Computed values

| formula | symmetry | case | theory | remark | photon energy of Mn(II) emission [eV] |
|---|---|---|---|---|---|
| MgGeO3 | Pbca | - | a hybrid's calculation of manganese's light (HSE06 ΔSCF on r2SCAN+U's structure, scaled to measurement) | - | 1.818 |
| AlZn$_{2}$AgS$_{4}$ | I-42m | - | a hybrid's calculation of manganese's light (HSE06 ΔSCF on r2SCAN+U's structure, scaled to measurement) | - | 2.079 |
| Ca5(HAsO4)2(AsO4)2·4H2O | C2/c | - | a hybrid's calculation of manganese's light (HSE06 ΔSCF on r2SCAN+U's structure, scaled to measurement) | - | 2.17 |
| cubic perovskite MgCsF$_{3}$ | - | - | a hybrid's calculation of manganese's light (HSE06 ΔSCF on r2SCAN+U's structure, scaled to measurement) | - | 2.333 |
| Ga$_{2}$CdCaBaGeO$_{8}$ | Pc | - | a hybrid's calculation of manganese's light (HSE06 ΔSCF on r2SCAN+U's structure, scaled to measurement) | - | 2.25 |
| Al$_{2}$Ca$_{3}$O$_{6}$ | I4/mmm | - | a hybrid's calculation of manganese's light (HSE06 ΔSCF on r2SCAN+U's structure, scaled to measurement) | - | 1.588 |
| Lu$_{2}$Sr$_{3}$Si$_{3}$O$_{12}$ | Ia-3d | - | a hybrid's calculation of manganese's light (HSE06 ΔSCF on r2SCAN+U's structure, scaled to measurement) | - | 1.77 |
| SrAs$_{2}$O$_{6}$ | P-31m | ion: Mn2+, site: Sr | a hybrid's calculation of manganese's light (HSE06 ΔSCF on r2SCAN+U's structure, scaled to measurement) | - | 2.55 |
| PtMgO$_{3}$ | R-3 | - | a hybrid's calculation of manganese's light (HSE06 ΔSCF on r2SCAN+U's structure, scaled to measurement) | relaxed in a mixed state, so perhaps too high | 1.509 |
| CaTlCl$_{3}$ | Cmcm | - | a hybrid's calculation of manganese's light (HSE06 ΔSCF on r2SCAN+U's structure, scaled to measurement) | - | 2.105 |